formula, space group, system, theory, remark, result, experiment
InSbSeTe2, R3m, "sheet, 1 layer", PET-OMat-S+D3(BJ) (machine-learned potential), -, cleaving energy 0.50 J m⁻², -
SrAlSiH, P3m1, biaxially strained by -2.25% in the (0001) plane, GW (G0W0@PBE), -, calculated smallest direct gap 1.814 eV, -
SrHgOSe, R3m, -, LDA, -, formation energy from the elements -1.38 eV atom⁻¹, -
BaAlSi, P-6m2, -, r²SCAN, -, mean atomic volume 27.9 A^3/atom, -
YGaN2, P-4m2, biaxially strained by -2% in the (001) plane, GGA-PBE, -, mean atomic volume 14.7 A^3/atom, -
Ba6Fe3Ge5Te5, R-3m, transition: Curie, PBE linear response, -, Weiss constant θ from linear-response Jij 1097 K; spin-wave bandwidth (linear response) 544 meV, -
LiZnPO4, R3, -, r²SCAN, -, calculated density 3.41 g/cc; E_hull (compound itself excluded from the hull) -23 meV/atom; cohesive energy 4.88 eV atom⁻¹, -
Lu2AuO2Br3, P2_1/m, -, r²SCAN, -, mean atomic volume 21.7 A^3/atom, -
NaBaAlP2, Cmme, -, HSEsol, -, mean atomic volume 24.0 A^3/atom, -
Zr2RuC, P6_3/mmc, -, GGA-PBEsol, -, mean atomic volume 15.2 A^3/atom, -
ZrNbAs, I4/mmm, -, PBEsol with the coupling to phonons, -, Sommerfeld coefficient 5.43 mJ/(mol K²), -
Sr2CrRuO6, R-3, "double counting: following, kelvin: 600", "PBEsol+DMFT at 600 K, paramagnetic", -, "paramagnetic bandgap Eg calculated with DMFT 1.4 eV; maximum persistent local moment μ_loc (one Cartesian component, paramagnetic DMFT) 2.8 μ_B; maximum instantaneous local moment along a single axis (DMFT) 3.02 μ_B", -
PbUO4, R-3m, -, r2SCAN+rVV10, -, mean atomic volume 13.9 A^3/atom, -
FeVO3, P6_3/mmc, -, r2SCAN+rVV10, -, net magnetic moment μ 0.66 μ_B/atom, "FeVO3 (phase not stated): saturation moment per atom = 0.03 μB (4.2 K, at 11 kG, weak net moment, vibrating coil magnetometer)"
BaLa2Ti2O7, I4/mmm, "double counting: following, kelvin: 600", "PBEsol+DMFT at 600 K, paramagnetic", -, "DMFT gap in the paramagnetic phase 0.0 eV; DMFT mass enhancement 1/Z 1.8; Sommerfeld constant per formula unit calculated within DMFT 24.3 mJ/(mol K²); maximum persistent local moment μ_loc (one Cartesian component, paramagnetic DMFT) 0.4 μ_B; maximum instantaneous local moment along a single axis (DMFT) 1.32 μ_B", -
orthorhombic platinum monosilicide, Pnma, "(010) facet, 5.5 Å slab", GGA-PBE, -, surface formation energy 1.39 J m⁻², -
ZrTiTlC, P-3m1, -, GGA-PBEsol, -, net magnetic moment μ 0.00 μ_B/atom, -
Ir/Co2/Os1/Ag1 at +0.5% strain, -, -, spin-polarised PBEsol, -, surface work function 4.91 eV; cap work of separation 6.41 J m⁻², -
Ta2MoN3, P6_3/mmc, -, GGA-PBE, -, formation energy from the elements -0.87 eV atom⁻¹, -
uranium oxide telluride, P4/nmm, -, HSE, -, calculated energy gap 0.00 eV, "band gap = 0 eV (a metal, no gap)"
CsAu3S2, P-3m1, carriers: holes, "a thermal average over PBEsol's bands (fitted to HSE06's, with spin-orbit coupling)", -, conductivity effective mass of holes from the HSE06 band structure 0.561 m_e, -
Rb2O6IBr, R3m, biaxially strained by +0.5% in the (10-10) plane, HSE06@PBE, -, calculated smallest direct gap 4.649 eV, -
Rb2NbVO6, P21/m, -, r²SCAN, -, mean atomic volume 17.0 A^3/atom, -
MgFe2Al5, Pnnm, -, r²SCAN, -, mean atomic volume 16.0 A^3/atom, -
Li2Ni2TiO5, C2/m, -, r2SCAN+U, -, site magnetic moment (max.) 1.67 μ_B; μ0M 0.00 T; energy advantage of parallel spin alignment over the best alternative arrangement -2 meV per magnetic atom, -
Ca2AsBr, R-3m, -, PBEsol+D3, without LO-TO splitting, highest phonon wavenumber at q = 0 (without LO–TO splitting) 248 cm⁻¹, -
Hf2MoB6, R-3m, -, r²SCAN, -, net magnetic moment μ 0.00 μ_B/atom, -
LiB12C2, Pm, -, r²SCAN, -, formation energy from the elements -0.11 eV atom⁻¹, -
titanium disulphide, R-3m, -, "r2SCAN+rVV10, harmonic", -, "min. optical phonon freq. at Γ (DFT-r2SCAN, neg. if imag.) 131 cm⁻¹; frequency of the top phonon branch at Γ at the r2SCAN level, ignoring LO-TO splitting 378 cm⁻¹; r2SCAN minimum phonon frequency ω_min over cell-doubling modes (< 0 if imaginary) -53 cm⁻¹; most negative vibrational frequency with the r2SCAN meta-GGA (0 if all frequencies are real) -53 cm⁻¹; maximum phonon frequency (r2SCAN) 399 cm⁻¹", -
Bi2Te3-type indium sesquitelluride, -, "isolated sheet, 1 ML", PBE+D3(BJ), -, cleaving energy 0.54 J m⁻², -
RbAs4O6F, P1, -, rev-vdW-DF2, -, net magnetic moment μ 0.00 μ_B/atom, -
diamond (carbon), -, +3% axial strain in the [001] direction, GGA-PBE, -, εs 5.9, unstrained C (Fd-3m): static permittivity = 5.7 (roughly)